Simulation summary

Task: estimate the r2SCAN result for AlNbO4 (Pbcn) (at 300 kelvin).
Answer: κ_L,a 7.3 W/mK, lattice thermal conductivity along [010] 3.7 W/mK and LTC along the c-axis 7.3 W/mK
In the lab, AlNbO4 (C2/m) shows a thermal conductivity of 2 W/(m K) (polycrystal, 90.6% dense, 298 K, laser flash with DSC heat capacity).

Q: What does r2SCAN+U give for MnP2O6 (C2/c) (at 300 kelvin)?
A: The lattice thermal conductivity κ_L is 1.1 W/mK, the lattice thermal conductivity κ_l in the absence of isotopic disorder is 1.1 W/mK, the lattice thermal conductivity of a polycrystal with 100 nm grains is 1.0 W/mK and the isochoric volumetric heat capacity is 2.10 MJ/(m³ K).

Q: What does r2SCAN give for Na2HPO4 (P2_1/c) (at 300 kelvin)?
A: The lattice thermal conductivity κ_L is 1.5 W/mK, the lattice thermal conductivity κ_l in the absence of isotopic disorder is 1.5 W/mK, the lattice thermal conductivity of a polycrystal with 100 nm grains is 1.4 W/mK, the lattice thermal diffusivity is 0.63 mm²/s, the isochoric volumetric heat capacity is 2.36 MJ/(m³ K) and the C_v-weighted anharmonic phonon linewidth as % of frequency is 5.2.

Q: What does r2SCAN give for BaPdRhO6 (P312) (at 300 kelvin)?
A: The lattice thermal conductivity κ_L is 5.5 W/mK, the lattice thermal conductivity κ_l in the absence of isotopic disorder is 5.5 W/mK, the lattice thermal conductivity of a polycrystal with 100 nm grains is 4.5 W/mK, the lattice thermal diffusivity is 2.6 mm²/s, the isochoric volumetric heat capacity is 2.12 MJ/(m³ K) and the C_v-weighted anharmonic phonon linewidth as % of frequency is 1.2.